DFT results

NaCl-type KH (100)/B1 MgO (100) interface | r2SCAN+rVV10 with HSE06 band edges | valence band offset (KH relative to MgO) 1.01 eV | conduction band offset (KH relative to MgO) -1.17 eV
Cu2GeS3 (space group Cmc21) | r2SCAN meta-GGA | heat of formation -0.42 eV atom⁻¹ [measured: Cu2GeS3 (Cc): formation enthalpy -0.3691 eV/atom (298 K, EMF with Cu4RbCl3I2 solid electrolyte)]
Ta2MnRh (space group #123) | r2SCAN meta-GGA | electronic density of states at the Fermi level N(E_F) 0.64 per eV per atom
CrO2F2 (001) surface (space group #14), terminated by F over O | r2SCAN+rVV10 | energy of occupied surface states above the valence band maximum 0.12 eV | isotropic surface stress f (tensile positive) -0.2 N/m
B6O (space group R-3m) | HSEsol | theoretical minimum direct energy gap 2.83 eV
TaRh2 (space group #141) | r2SCAN meta-GGA | theoretical fundamental gap including spin–orbit effects 0.00 eV
Cs2UBr2Cl4 (space group I4/mmm) | r2SCAN+U | volume magnetization μ_0M 0.071 T
CuTiS2 (space group #156), double counting: fixed, bands: r2scan, kelvin: 600 | r2SCAN+DMFT at 600 K with a fixed double counting | percentage of magnetic-ion-derived states at the poorer edge of the DMFT gap E_g, reported as 0 if E_g is zero or set by a wide band 0.00 %
Sr2Pb2EuCu3O8 (space group #123) | r2SCAN meta-GGA | E_hull 7 meV per atom | cohesive energy E_c 4.68 eV atom⁻¹ | density ρ 7.63 g/cm³ | formation energy per atom including spin-orbit coupling -1.793 eV atom⁻¹
Ca2Pd3Si (space group #166) | HISS | frequency of the lowest Γ-point optical mode (negative values denote imaginary frequencies) 75.24 cm-1
1T-MnSe2 (space group P-3m1) | rev-vdW-DF2 | net magnetic moment μ 0.90 μB/atom [measured: MnSe2 (P-3m1): saturation moment per atom 1.3 μB (monolayer, film, approximate, MBE-grown on GaSe-seeded GaAs)]
RbTlS (space group #160) | vdW-DF-C09 | theoretical minimum direct energy gap 1.699 eV
KNaSn2Cl6 (01-12) surface (space group #146), terminated at a different atomic plane | r2SCAN+rVV10 | surface energy per unit area 0.24 J/m²
Al2CrO5 (space group C2/c), at 600 K | r2SCAN+U | median mean free path of heat-carrying phonons 15 nm | median phonon group velocity (heat-carrying modes) 5.0 km/s | median lifetime of heat-carrying phonons 2.6 ps
ZrSn3S5Te3 (space group #156) | r2SCAN+rVV10 | theoretical band gap 0.00 eV
GaAl3N4 (space group #160), (0001) biaxial strain, ε = -2% | HSE06 hybrid DFT | theoretical minimum direct energy gap 4.590 eV [measured: Al0.75Ga0.25N (alloy, wurtzite, P63mc): band gap 5.25 eV (film, 300 K, deep-UV photoluminescence)]